Simulation summary

Crystal & Space group & System & Theory & Remark & Result & observed \\
\hline
ordered Hf$_3$In$_{0.8}$Al$_{0.2}$ & P4/mmm & - & DFT-r2SCAN & - & unscreened plasma energy of the conduction electrons 3.18 eV; minimum principal-axis bare plasma energy ħω_p,min 3.03 eV; lowest plasmon energy 14.60 eV; LSPR quality factor −ε′/ε″ (λ = 633 nm) 0.37; solar absorptance of an opaque sample 38 %; daylight transmittance of a 10 nm film 22 % & - \\
Zn$_{12}$Cu$_6$Ni & R$\bar{3}$ & - & DFT-r2SCAN & - & N(E$_F$) 0.28 per eV per atom & - \\
anatase-type TaNO & - & biaxial ε$_∥$ = -1.5%, (001) plane & DFT-r2SCAN & - & ε$_s$ 28.1 & - \\
Ge3Sb2O9 & P63/m & interstitial O & r2SCAN+rVV10 with HSE06 band edges & further charges may be stable & zero-phonon line energy E$_{ZPL}$ for capture of an electron by the defect with charge -1 2.65 eV; Franck–Condon shift for electron capture at charge -1 1.70 eV; mean energy of the phonons coupled to electron capture by a center of charge -1 58 meV; classical barrier for nonradiative electron capture in the -1 charge state 0.13 eV; PL band maximum ħω_max for radiative capture of a CBM electron in charge state -1 0.95 eV; free-to-bound emission linewidth at 300 K (electron capture in charge state -1) 0.82 eV & - \\
IrTiHf$_2$O$_8$ & - & (010)-oriented film, t$_{film}$ ≈ 10 Å, surface ∥ parent {110}_tet & DFT-HSE06 & - & magnetic moment per atom 0.08 μB per atom & - \\
Ruddlesden-Popper Zr$_3$Ba$_4$S$_{10}$ & I4/mmm & - & r2SCAN+rVV10 & - & average volume per atom 26.2 A^3/atom & - \\
ZnPd$_3$ & I4/mmm & - & DFT-r2SCAN & - & N(E$_F$) 0.56 per eV per atom & - \\
ditin trisulfide & P2$_1$/m & hole transport & r2SCAN + spin-orbit coupling & The undoped crystal's own electrons and holes change the coefficient by 10 μV/K or more up to 10¹⁸ per cm³ at 600 K and up to 10¹⁹ at 900 K, and the second set's often at heavier doping and lower temperature too. Those values, of which some even have their sign reversed, hang on the gap, and on giving electrons and holes the same relaxation time. r2SCAN usually makes a gap too narrow. HSE06 gives these bands a gap of 0.95 eV & thermopower at 900 K for a doping level of 1e+19 cm⁻³ 271 μV K⁻¹; thermopower at 900 K for a doping level of 1e+20 cm⁻³ 242 μV K⁻¹; thermopower at 900 K for a doping level of 1e+21 cm⁻³ 107 μV K⁻¹ & - \\
ordered Al$_{0.75}$In$_{0.25}$Se & Pm$\bar{3}$m & - & RPA@r2SCAN & - & ΔE$_{mix}$ vs. Fm$\bar{3}$m InSe and Fm$\bar{3}$m AlSe 43.36 meV atom⁻¹ & - \\
V$_5$CAs$_3$ & P6$_3$/mcm & - & DFT-r2SCAN & - & density ρ 7.10 g/cm3 & - \\
W$_2$MgO$_6$ & Pmn2$_1$ & - & r2SCAN+U & - & vibrational free energy at 50 K 69 meV atom⁻¹; vibrational free energy at 100 K 67 meV atom⁻¹; vibrational free energy at 200 K 59 meV atom⁻¹; vibrational free energy at 298 K 44 meV atom⁻¹; vibrational free energy at 600 K -39 meV atom⁻¹; vibrational free energy at 1000 K -204 meV atom⁻¹ & - \\
rock salt gallium(III) nitride & - & - & a thermal average over PBEsol's bands (fitted to HSE06's) & - & hole transport effective mass m*$_σ$ from HSE06 bands 0.603 m₀ & - \\
barium monoxide & I4/m & - & DFT-r2SCAN & - & average volume per atom 31.6 A^3/atom & - \\
WIn$_6$O$_{12}$ & R$\bar{3}$ & carriers: electrons & HSE06 with spin-orbit coupling where it matters, at 300 K & - & density of states effective mass for electrons m$_{de}$ with the HSE06 hybrid functional 0.28 m₀ & - \\
Au$_2$PtBa$_3$ & Cmmm & - & DFT-r2SCAN & - & shortest Ba–Pt bond length 3.31 Å; shortest Ba–Au bond length 3.38 Å & - \\
YOI/Cu$_2$WS$_4$ bilayer & - & - & r2SCAN+rVV10 with HSE06 band edges & - & barrier height for electrons going from Cu$_2$WS$_4$ to YOI 1.46 eV & - \\
K$_3$TlSe$_2$O$_6$ & P$\bar{3}$ & - & DFT-r2SCAN & - & distance to the convex hull 19 meV atom⁻¹; cohesive energy of the solid 3.64 eV atom⁻¹; density ρ 4.10 g/cm3; formation energy per atom including spin-orbit coupling -1.398 eV atom⁻¹ & - \\
strontium dinitrate & Pa$\bar{3}$ & lithium at an interstitial site ($\mathrm{Li_{i}}$) & r2SCAN with HSE06 band edges & further charges may be stable & (+/0) thermodynamic transition level above the valence band edge 4.26 eV; (+/0) thermodynamic transition level below the conduction band edge 1.62 eV & - \\
Pnma Cr3C(001) on Pmc21 AlInN2(010) [wurtzite (10-10)] & - & - & r2SCAN+rVV10 & - & shortest interfacial contact distance 1.80 Å; interface dipole 0.53 eV & - \\
AlNi$_2$Mg$_3$ & Fd$\bar{3}$m & - & DFT-r2SCAN & - & ρ(300 K) 9.9 micro-ohm cm & - \\
AlAu$_2$Sc$_3$ & P4/mmm & - & DFT-r2SCAN & - & partial DOS of Sc 3d states at E$_F$ per eV and Sc atom 0.69; partial DOS of Au 5d states at E$_F$ per eV and Au atom 0.085; partial DOS of Al 3p states at E$_F$ per eV and Al atom 0.17 & - \\
NbLi$_4$KO$_5$ & P$\bar{1}$ & fluorine on the oxygen site ($\mathrm{F_{O}}$), Wyck. 2i, x/a = 0.47, y/b = 0.16, z/c = 0.78 & DFT-HSE06 & - & (+/0) thermodynamic transition level above the valence band edge 4.20 eV; (+/0) thermodynamic transition level below the conduction band edge 1.40 eV & - \\
LuIr3B2 & P6/mmm & - & DFT-r2SCAN & - & Fermi-level DOS including spin-orbit effects 0.30 per eV per atom; spin-orbit-corrected cohesive energy E$_{coh}$ 6.67 eV atom⁻¹ & - \\
B3 magnesium sulphide & - & - & r2SCANh & - & calculated bandgap energy 4.73 eV & - \\
ordered Cs$_{0.5}$Rb$_{0.5}$GaH$_4$ & R$\bar{3}$m & - & DFT-r2SCAN & - & Bader volume averaged over Cs sites 39.2 Å³; Bader volume averaged over Rb sites 30.4 Å³; Bader volume averaged over Ga sites 18.1 Å³; Bader volume averaged over H sites 13.8 Å³ & - \\
Fe$_3$Mn$_4$Se$_8$ & P$\bar{3}$m1 & double counting: fixed, bands: pbesol, kelvin: 600 & PBEsol+DMFT at 600 K with a fixed double counting & - & minimum of the magnetic-ion character at the VBM and at the CBM (DMFT, 0 if gapless or if the gap is set by a wide band) 0.00 %; mean persistent Mn moment (DMFT) 4.13 μB & - \\
FeCo2Mg4 & I4/mmm & - & DFT-r2SCAN & doubtful: it relaxed to a cell whose proportions differ from the given one's by over 8% & v$_t$ (polycrystal) 3.240 km s⁻¹; elastic Debye temperature θ$_D$ 414.8 K & - \\
Sn$_3$PbO$_8$ & R$\bar{3}$ & (02$\bar{2}$1) facet & r2SCAN+rVV10 & - & surface formation energy 1.38 J/m² & - \\
rutile stannic oxide & - & defect pair of indium on the tin site and indium on the tin site ($\mathrm{In_{Sn}}$–$\mathrm{In_{Sn}}$) & PBE0 & - & (+/0) thermodynamic transition level above the valence band edge 0.59 eV; (0/-) thermodynamic transition level above the valence band edge 1.01 eV; (-/2-) thermodynamic transition level above the valence band edge 1.55 eV & - \\
CuZr$_2$Ge & P2$_1$/m & - & DFT-r2SCAN & - & E$_{form}$ -0.58 eV atom⁻¹ & - \\
terbium orthovanadate & I4$_1$/amd & - & revPBE & - & C33 282 GPa; C44 43.0 GPa; C66 17.8 GPa & C66 13.1 GPa \\
amorphous HfO2 & - & F on O's site, mean over sites & DFT-HSE06 & this method missed its lab check; a learned potential made the glass; only 1 of 6 sites gave a value & vertical charge transition level above the VBM, charge -1 to 0 4.03 eV; vertical transition level (-1 → 0), depth below the conduction band minimum 1.58 eV & - \\